PBE run on TlGaSe2 (R-3m), no spin finished: formation energy = -0.4 eV/atom
r2SCAN run on calcite calcium carbonate (R-3c, #167), +3% uniaxial strain along [0001] (remark: doubtful) finished: mean electron effective mass = 1.77 m_e
r²SCAN+rVV10 run on potassium trithiostannate (Cmc2_1, #36) finished: density = 2.82 g/cm³, energy above competing phases = 32 meV/atom, cohesive energy = 3.49 eV/atom
PBE run on WPtSi (F-43m, #216) finished: density of states within about 0.2 eV of the Fermi level = 1.147 states/eV per atom, mean Fermi velocity = 2.890 10⁵ m/s
PBE+D3(BJ) run on InSbTe3 (R3m, #160) finished: volume = 31 Å³/atom
PET-MAD-S 1.6 (machine-learned potential) run on rock-salt LiCl (Fm-3m), +3% biaxial strain in the (110) plane, other dimensions held finished: energy relative to the unstrained cell = 7.679 meV/atom, mean in-plane stress, positive in tension = 2.294 GPa
r²SCAN+U run on cobalt trifluoride (Cmmm, #65) finished: largest atomic moment = 3.13 μB, magnetisation = 0.00 T, lead of parallel spins over the best other order = -240 meV per magnetic atom; vs experimental value: CoF3 (rhombohedral VF3 type, R-3c): ordered moment = 4.4 μB (for Co, neutron diffraction)
r2SCAN run on Na2LiAlF6 (P21/c) finished: electronic permittivity = 1.90, lowest optical vibration = 95 cm⁻¹, highest vibration at Γ, with the longitudinal shift = 699 cm⁻¹
PBEsol run on hcp osmium, at 1.5 GPa finished: change in volume = -0.342 %
evGW0 from r²SCAN run on La2ZnNiO6 (R-3, #148) finished: least direct gap by evGW0 = 2.49 eV
r²SCAN+rVV10 run on Pb2OF2 (Ibam, #72) finished: volume = 18 Å³/atom; vs experimental value: Pb2OF2 (P42/nmc): volume = 19.02 Å³/atom (diffraction)
PET-OMAD-S (machine-learned potential) run on CdHg3S4 (P-43m) finished: formation energy = -0.3 eV/atom